DFT results

an optimally tuned hybrid (PBE-based) gives NaAuBr2 [Pmmn, #59] an optimally tuned short-range exact-exchange fraction of 41.9 % and a Wannier spread Ω of the orbital used for tuning of 2.36 Å². HSE06 gives RbAu(IO3)4 [P1, #1] a theoretical energy band gap of 3.57 eV. As measured, RbAu(IO3)4 (C2) has a band gap of 2.5 eV. r2SCANh gives half-Heusler LiCdP [F-43m] a magnetic moment of 0.00 μ_B/atom. PBE gives SiGeO4 [P21] a cell volume per atom of 15.8 Å^3/atom. PBE predicts that HfTaRh2 [P4/mmm, #123] has a magnetic moment of 0.00 μ_B/atom. HSE06 gives wurtzite CdS (P = 1 GPa) a theoretical energy band gap of 2.04 eV. When CdS (P63mc) at ambient pressure is measured, the band gap is 2.42 eV (bulk). r2SCAN predicts that Li5NiN2 [P6/mmm, #191] has an E_form of -0.41 eV per atom. DD-r2SCANH with spin-orbit coupling gives chalcopyrite LiGaTe2 an E_g^dir − E_g (DD-r2SCANH) of 0.13 eV. LDA predicts that FeCoNi [I4mm] (remark: doubtful: it includes the strain energy of another functional's geometry) has an E_form of 0.03 eV per atom. PBEsol predicts that AgGaO2 [P63/mmc, #194] (keeping the AgAlO2 lattice) has a static dielectric constant κ of 11.6. r2SCAN+rVV10 gives CoAuO2 [R-3m] a K_0 of 222 GPa. r2SCAN predicts that VAs [Cmcm, #63] has a maximum magnetic moment on an individual atom of 1.56 μB, a net magnetization of 0.00 T and an unsigned degree of spin polarisation at E_F of 0.0 %. PBEsol gives Ti2WRu3 [P4/mmm, #123] a cell volume per atom of 14.2 Å^3/atom. r2SCAN gives KYO2 [R-3m, #166] a self-trapping energy for holes of 0.51 eV and a hole polaron level above the VBM of 1.48 eV. PBEsol predicts that Ta [Im-3m, #229] (P = 4.5 GPa) (remark: doubtful) has a resistivity ρ at 300 K of 11.5 μΩ·cm. As measured, Ta (bcc, Im-3m) at ambient pressure has a resistivity of 12.4 μΩ cm (293 K). r2SCAN+rVV10 gives β-Mg3As2 a cell volume per atom of 21.0 Å^3/atom. Measurements on Mg3As2 (Pn-3m) find a volume of 22.70 Å³/atom (diffraction). r2SCAN predicts that NaCl-type GdO has a maximum magnetic moment on an individual atom of 6.94 μB, a net magnetization of 0.00 T, an unsigned degree of spin polarisation at E_F of 0.0 % and an energy of the lowest non-ferromagnetic order relative to the ferromagnetic state of -61 meV per magnetic atom. GFN1-xTB (tight binding) gives hcp Ag [P63/mmc, #194] (initially HCP) a K_0 of 113 GPa. When Ag (Fm-3m) is measured, the bulk modulus is 100.7 GPa (298 K, isothermal). GW (G0W0 from PBEsol) gives MoSi2-type OsAl2 (ε_biax = +1% in the (110) plane, all other strains zero) a theoretical energy band gap of 0.86 eV. r2SCAN predicts that Hg3RhSe2F5 [Cm, #8] has a calculated density of 6.97 g/cc, a ΔE vs. competing phases of 33 meV per atom and an atomisation energy per atom of 2.72 eV per atom. HSEsol gives LiCd2AlS4 [I-42m, #121] a theoretical minimum vertical gap between the valence and conduction bands of 3.37 eV and a calculated density of 3.66 g/cc. HSE06@PBE gives MgCN2 [R-3m, #166] (ε_biax = +2.4% in the (0001) plane, all other strains zero) a theoretical min. direct gap of 5.668 eV. PBEsol gives CsAu [Pm-3m, #221] (under uniaxial strain of -1.2% in the [001] direction) a calculated density of 7.592 g/cc, an avg. NN distance r_NN of 3.606 Å, a minimum distance from Au to its nearest neighbors of 3.606 Å, a longest Au–neighbour distance in the first coordination sphere of 3.606 Å and a mean transverse strain ε_trans of 0.406 %. As measured, unstrained CsAu (CsCl type, Pm-3m) has a density of 7.065 g/cm³. r2SCAN predicts that LiAlC [Pnma, #62] has a calculated density of 2.54 g/cc, a ΔE vs. competing phases of -67 meV per atom and an atomisation energy per atom of 4.49 eV per atom. r2SCAN predicts that Li2OsIr3 [P63/mmc, #194] has a K_0 of 181 GPa. optB86b-vdW gives TlF [Fm-3m, #225] a cell volume per atom of 21.8 Å^3/atom. When TlF (Pma2) is measured, the volume is 21.63 Å³/atom (diffraction). PBEsol+D3 gives beta-Sn3N4 a theoretical energy band gap of 0.00 eV. When Sn3N4 (Fd-3m) is measured, the band gap is 1.6 eV (powder, soft X-ray absorption and emission spectroscopy). r2SCAN+rVV10 gives HgCl4 [I4/m, #87] an electric field gradient V_zz at the Cl site of 32.42 10²¹ V/m², a field-gradient asymmetry (V_xx − V_yy)/V_zz at the Cl nucleus of 0.19, a chlorine-35 nuclear quadrupole resonance (NQR) frequency of 32.22 MHz and a ³⁵Cl nuclear quadrupole coupling constant of 64.05 MHz. r2SCAN+rVV10 predicts that Tl2BaXeSe2 [R-3m] has a theoretical minimum vertical gap between the valence and conduction bands of 2.18 eV. r2SCAN predicts that InSb has an E_form of -0.25 eV per atom. In the lab, InSb (F-43m) shows a formation enthalpy of -30.5 kJ/mol (cubic, 298 K). LDA predicts that an atomically thin sheet of B2CTe (bilayer, one layer rotated by 180°, B directly above Te) has a density of states within about 0.2 eV of the Fermi energy of 0.334 states/eV per atom. r2SCAN+rVV10 with independent particles and HSE06's gap, at long wavelengths gives SnSO4 [Pnma] a static birefringence Δn (IPA) of 0.033 and a zero-frequency IPA refractive index n(0) of 1.86.